Simulation summary

Calculations on Rb4ScPu3S8 (No. 166) with r2SCAN+rVV10 yield an electron density of states mass of 17 m_e, an effective density of conduction states at 300 K of 1.8e+21 per cm³, a distance to the next conduction band of its spin of 0.00 eV, a distance to the conduction bottom of the other spin of 0.45 eV, a hole mass of 49 m_e and a hole density of states mass of 14 m_e.
Calculations on Li2BaMg(PO4)2 (No. 147) (at 300 kelvin) with r²SCAN yield a cubic forces at classical thermal displacements percent of harmonic of 14, a four phonon percent of heat carrying phonons scattering of 10 and a tunnelling percent of conductivity of 13.
Calculations on VFe8 (No. 139) with r2SCAN + SOC yield a spin magnetisation of 1.96 T.
Calculations on indium(I) chloride (No. 225) with r²SCAN yield a volume of 33 Å³/atom. When InCl (P213) is measured, the volume is 29.56 Å³/atom (diffraction).
With r²SCAN, we obtain for Cu3(OH)2F4 (No. 14) an elastic constant (C11) of 102 GPa, an elastic constant (C12) of 37.7 GPa, an elastic constant (C13) of 46.5 GPa, an elastic constant (C22) of 83.8 GPa, an elastic constant (C23) of 61.3 GPa and an elastic constant (C33) of 153 GPa.
Calculations on CdGa4As4Se (No. 160) with r²SCAN yield a strongest Raman line of 261 cm-1, a strongest Raman line percent of area of 35, a strongest Raman line efficiency of 3100 ×10⁻⁹ per cm per sr, a total Raman efficiency of 8700 ×10⁻⁹ per cm per sr and a mean electronic permittivity of 10.90.
With r²SCAN, we obtain for PtSn4 (No. 68) a density of 9.29 g/cm³, an energy above competing phases of 43 meV/atom, a cohesive energy of 3.96 eV/atom and a states at Fermi level of 0.29 per eV per atom.
Calculations on RbCr3O5 (No. 12) with HSE yield a theoretical band gap of 4.0 eV.
With r2SCAN+rVV10 shifted to the HSE06 gap, we obtain for C2H4LiN5O6 (No. 15) a refractive index at 589 nm (nearly perpendicular to the ab plane) of 1.46, a refractive index at 589 nm (along b) of 1.94 and a refractive index at 589 nm (at 5° from a) of 1.97.
Calculations on KZrF5 (No. 71) with DFT-LDA (remark: doubtful) yield a hole mass (harmonic mean over directions) of 8.751 m_e.
With r²SCAN, we obtain for Sc2CuSb (No. 38) a permittivity at 633 nm (ε1) of 7.0 and a permittivity at 633 nm (ε2) of 12.
With r²SCAN, we obtain for MgNi2As (No. 63) a volume of 14 Å³/atom.